monoclinic La<sub>4</sub>As<sub>2</sub>TeSe in P2/m, No. 10; r2SCAN+rVV10; energy above the convex hull: 13 meV atom⁻¹; crystal binding energy relative to isolated atoms: 5.53 eV atom⁻¹; DOS at the Fermi level: 0.41 per eV per atom; unenhanced Sommerfeld coefficient γ: 7.68 mJ/(mol K²); theoretical density: 6.27 g cm⁻³; formation energy with SOC: -1.995 eV atom⁻¹
orthorhombic LiSr<sub>2</sub>InGe<sub>2</sub> in Pnma, No. 62; DFT (r2SCAN); energy above the convex hull: 0.0 meV atom⁻¹; crystal binding energy relative to isolated atoms: 3.20 eV atom⁻¹; DOS at the Fermi level: 0.009 per eV per atom; unenhanced Sommerfeld coefficient γ: 0.12 mJ/(mol K²); theoretical density: 4.85 g cm⁻³
AuGaGe in F-43m; DFT (r2SCAN); energy above the convex hull: 128 meV atom⁻¹; crystal binding energy relative to isolated atoms: 3.40 eV atom⁻¹; DOS at the Fermi level: 0.28 per eV per atom; unenhanced Sommerfeld coefficient γ: 1.98 mJ/(mol K²); theoretical density: 9.63 g cm⁻³; formation energy with SOC: -0.044 eV atom⁻¹
tetragonal SrFe<sub>2</sub>As<sub>2</sub> (strontium iron arsenide) in I4/mmm, No. 139; DFT (r2SCAN); energy above the convex hull: 0.0 meV atom⁻¹; crystal binding energy relative to isolated atoms: 4.02 eV atom⁻¹; DOS at the Fermi level: 0.08 per eV per atom; unenhanced Sommerfeld coefficient γ: 1.00 mJ/(mol K²); theoretical density: 5.80 g cm⁻³; vs experimental value: Sommerfeld coefficient = 6.5 mJ/(mol K²) (in the distorted spin-density-wave phase, at low temperatures, from the heat capacity, on a single crystal), density = 6.098 g/cm³ (ThCr2Si2 type, single crystal, 250 K, single-crystal x-ray diffraction)
orthorhombic Mg<sub>14</sub>ZnAl in Amm2, No. 38; DFT (r2SCAN); energy above the convex hull: 32 meV atom⁻¹; crystal binding energy relative to isolated atoms: 1.80 eV atom⁻¹; DOS at the Fermi level: 0.38 per eV per atom; unenhanced Sommerfeld coefficient γ: 14.2 mJ/(mol K²); theoretical density: 2.09 g cm⁻³
hexagonal V<sub>3</sub>ZnC<sub>2</sub> in P6<sub>3</sub>/mmc, No. 194; DFT (r2SCAN); energy above the convex hull: 21 meV atom⁻¹; crystal binding energy relative to isolated atoms: 5.62 eV atom⁻¹; DOS at the Fermi level: 0.48 per eV per atom; unenhanced Sommerfeld coefficient γ: 6.84 mJ/(mol K²); theoretical density: 6.15 g cm⁻³
Ti4GeSbN2 in P-6m2; DFT (r2SCAN); energy above the convex hull: 114 meV atom⁻¹; crystal binding energy relative to isolated atoms: 5.53 eV atom⁻¹; DOS at the Fermi level: 0.81 per eV per atom; unenhanced Sommerfeld coefficient γ: 15.20 mJ/(mol K²); theoretical density: 6.27 g cm⁻³; formation energy with SOC: -1.190 eV atom⁻¹
orthorhombic Sr<sub>2</sub>Au in Pnma, No. 62; DFT (r2SCAN); energy above the convex hull: 38 meV atom⁻¹; crystal binding energy relative to isolated atoms: 2.89 eV atom⁻¹; DOS at the Fermi level: 0.80 per eV per atom; unenhanced Sommerfeld coefficient γ: 5.67 mJ/(mol K²); theoretical density: 5.91 g cm⁻³; formation energy with SOC: -0.561 eV atom⁻¹
cubic Li<sub>2</sub>PtGa in F-43m, No. 216; DFT (r2SCAN); energy above the convex hull: 0.0 meV atom⁻¹; crystal binding energy relative to isolated atoms: 3.61 eV atom⁻¹; DOS at the Fermi level: 0.33 per eV per atom; unenhanced Sommerfeld coefficient γ: 3.08 mJ/(mol K²); theoretical density: 8.51 g cm⁻³; formation energy with SOC: -0.677 eV atom⁻¹
CrNiSi in P-62m; DFT (r2SCAN); energy above the convex hull: 20 meV atom⁻¹; crystal binding energy relative to isolated atoms: 4.68 eV atom⁻¹; DOS at the Fermi level: 0.38 per eV per atom; unenhanced Sommerfeld coefficient γ: 2.67 mJ/(mol K²); theoretical density: 6.28 g cm⁻³
monoclinic Ca<sub>8</sub>Pd<sub>2</sub>Sn in C2/m, No. 12; DFT (r2SCAN); energy above the convex hull: 78 meV atom⁻¹; crystal binding energy relative to isolated atoms: 3.00 eV atom⁻¹; DOS at the Fermi level: 0.49 per eV per atom; unenhanced Sommerfeld coefficient γ: 12.8 mJ/(mol K²); theoretical density: 3.16 g cm⁻³; formation energy with SOC: -0.437 eV atom⁻¹
cubic Zr<sub>4</sub>N in Pm-3m, No. 221; DFT (r2SCAN); energy above the convex hull: 43 meV atom⁻¹; crystal binding energy relative to isolated atoms: 6.30 eV atom⁻¹; DOS at the Fermi level: 0.82 per eV per atom; unenhanced Sommerfeld coefficient γ: 9.60 mJ/(mol K²); theoretical density: 6.63 g cm⁻³
HfTiZn6 in P-6m2; DFT (r2SCAN); energy above the convex hull: 28 meV atom⁻¹; crystal binding energy relative to isolated atoms: 2.70 eV atom⁻¹; DOS at the Fermi level: 0.51 per eV per atom; unenhanced Sommerfeld coefficient γ: 9.60 mJ/(mol K²); theoretical density: 8.51 g cm⁻³; formation energy with SOC: -0.215 eV atom⁻¹
orthorhombic Sr<sub>8</sub>Bi<sub>2</sub>Sb<sub>3</sub> in Cmmm, No. 65; r2SCAN+rVV10; energy above the convex hull: 107 meV atom⁻¹; crystal binding energy relative to isolated atoms: 3.31 eV atom⁻¹; DOS at the Fermi level: 0.23 per eV per atom; unenhanced Sommerfeld coefficient γ: 7.2 mJ/(mol K²); theoretical density: 4.80 g cm⁻³; formation energy with SOC: -1.069 eV atom⁻¹
orthorhombic NbNiSi in Pnma, No. 62; DFT (r2SCAN); energy above the convex hull: 0.0 meV atom⁻¹; crystal binding energy relative to isolated atoms: 6.01 eV atom⁻¹; DOS at the Fermi level: 0.61 per eV per atom; unenhanced Sommerfeld coefficient γ: 4.29 mJ/(mol K²); theoretical density: 7.43 g cm⁻³
monoclinic Nb<sub>2</sub>S<sub>3</sub> in P2<sub>1</sub>/m, No. 11; DFT (r2SCAN); energy above the convex hull: 80 meV atom⁻¹; crystal binding energy relative to isolated atoms: 5.61 eV atom⁻¹; DOS at the Fermi level: 0.43 per eV per atom; unenhanced Sommerfeld coefficient γ: 5.05 mJ/(mol K²); theoretical density: 5.14 g cm⁻³; vs experimental value: Nb2S3 (phase not stated): density = 6 g/cm³ (x-ray)
hcp Sc in P63/mmc; DFT (r2SCAN); energy above the convex hull: 0.0 meV atom⁻¹; crystal binding energy relative to isolated atoms: 4.03 eV atom⁻¹; DOS at the Fermi level: 0.84 per eV per atom; unenhanced Sommerfeld coefficient γ: 1.98 mJ/(mol K²); theoretical density: 2.99 g cm⁻³; vs experimental value: cohesive energy = 3.9 eV per atom (0 K), Sommerfeld coefficient = 11 mJ/(mol K²) (hex), density = 2.989 g/cm³ (α, 273 K)
orthorhombic Ca<sub>2</sub>Pd<sub>2</sub>As in Immm, No. 71; DFT (r2SCAN); energy above the convex hull: 80 meV atom⁻¹; crystal binding energy relative to isolated atoms: 3.95 eV atom⁻¹; DOS at the Fermi level: 0.22 per eV per atom; unenhanced Sommerfeld coefficient γ: 2.60 mJ/(mol K²); theoretical density: 5.86 g cm⁻³
orthorhombic VMoAs<sub>2</sub> in Pmc2<sub>1</sub>, No. 26; DFT (r2SCAN); energy above the convex hull: 36 meV atom⁻¹; crystal binding energy relative to isolated atoms: 4.46 eV atom⁻¹; DOS at the Fermi level: 0.37 per eV per atom; unenhanced Sommerfeld coefficient γ: 3.44 mJ/(mol K²); theoretical density: 7.71 g cm⁻³
Sc2Mg2Au3 in R-3m; DFT (r2SCAN); energy above the convex hull: 94 meV atom⁻¹; crystal binding energy relative to isolated atoms: 3.74 eV atom⁻¹; DOS at the Fermi level: 0.58 per eV per atom; unenhanced Sommerfeld coefficient γ: 9.66 mJ/(mol K²); theoretical density: 8.46 g cm⁻³; formation energy with SOC: -0.669 eV atom⁻¹
monoclinic Ti<sub>4</sub>Zn<sub>5</sub>Ga<sub>2</sub> in P2/m, No. 10; DFT (r2SCAN); energy above the convex hull: 109 meV atom⁻¹; crystal binding energy relative to isolated atoms: 3.15 eV atom⁻¹; DOS at the Fermi level: 0.49 per eV per atom; unenhanced Sommerfeld coefficient γ: 12.6 mJ/(mol K²); theoretical density: 6.44 g cm⁻³
tetragonal Co<sub>4</sub>Ni<sub>15</sub>Ge in P4/mmm, No. 123; DFT (r2SCAN); energy above the convex hull: 30 meV atom⁻¹; crystal binding energy relative to isolated atoms: 4.66 eV atom⁻¹; DOS at the Fermi level: 0.99 per eV per atom; unenhanced Sommerfeld coefficient γ: 46.8 mJ/(mol K²); theoretical density: 9.19 g cm⁻³
Sr2In2Bi3 in C2/m; r2SCAN+rVV10; energy above the convex hull: 51 meV atom⁻¹; crystal binding energy relative to isolated atoms: 3.01 eV atom⁻¹; DOS at the Fermi level: 0.19 per eV per atom; unenhanced Sommerfeld coefficient γ: 3.15 mJ/(mol K²); theoretical density: 7.10 g cm⁻³; formation energy with SOC: -0.592 eV atom⁻¹
Ba2InGaN in P21/m; r2SCAN+rVV10; energy above the convex hull: 46 meV atom⁻¹; crystal binding energy relative to isolated atoms: 3.63 eV atom⁻¹; DOS at the Fermi level: 0.39 per eV per atom; unenhanced Sommerfeld coefficient γ: 4.60 mJ/(mol K²); theoretical density: 5.35 g cm⁻³